DFT results

Formula; Symmetry; experimental value; Method; Compression modulus [GPa]
MnSiO₃ clinopyroxene; -; bulk modulus = 102 GPa (clinopyroxene P21/c); SCAN; 94
Ti₂IrZn; #123; -; DFT (r2SCAN); 180
MoN; #62; MoN (P63mc): bulk modulus = 345 GPa (powder, synchrotron X-ray diffraction in a diamond anvil cell); DFT (r2SCAN); 350
WF₅; #15; -; r2SCAN+U+rVV10; 24
SrCu3Ag2; P6/mmm; -; DFT-PBEsol; 88
Y3C; P-3m1; -; r2SCAN+D4; 59
HgAl4As4S; R3m; -; PET-OMAD-S (machine-learned potential); 66
La₂MnCo₃As₄; #115; -; SevenNet-0 (machine-learned potential); 103
MnFe₂Ga₃; #65; -; DFT (r2SCAN); 127
LuScS₂F₂; #74; -; DFT-PBEsol; 123
MoRhCu₄; #216; -; DFT-PBEsol; 221
calcite CaCO3; R-3c; bulk modulus = 73.2 GPa (calcite); PBE, Reuss's bound, as under hydrostatic pressure; 70
C₅H₄N₂O₃Se₂; #2; -; rVV10; 21
CaCoNi₂Ga₄; #166; -; DFT (r2SCAN); 90
HfRhPtAu; Pmmm; -; hybrid DFT (HSE06); 223
Sc₂NiGa; #123; -; DFT (r2SCAN); 99
Na₂CN₂; #12; -; DFT (r2SCAN); 47
TiTaMo2; Fm-3m; -; DFT (r2SCAN); 209
La₅RhSn₄; #63; -; DFT (r2SCAN); 59
BeZn₃SeTe₃; #38; -; PET-MAD-S 1.6 (machine-learned potential); 52
AgAu₂F₈; #14; -; DFT (r2SCAN); 24
TiCu₇Al₅; #44; -; DFT (r2SCAN); 140
RhPt₂Al₄; #166; -; DFT (r2SCAN); 178
LiZr₃; #59; -; DFT-PBEsol; 73
Mg₂Pd₂Al₃; #12; -; DFT (r2SCAN); 93
ErPd₃Zn₂; #164; -; DFT (r2SCAN); 129
Sc₄ZrN₅; #71; -; DFT (r2SCAN); 224
Ti₄NbZn₃; #47; -; DFT (r2SCAN); 120
PdAu₂Bi; #59; -; DFT (r2SCAN); 109
Y₅BiP₄; #166; -; DFT (r2SCAN); 83
Sc₄PtAgAu₂; #166; -; DFT (r2SCAN); 115
Bi2MnTe4; R-3m; -; DFT (r2SCAN); 23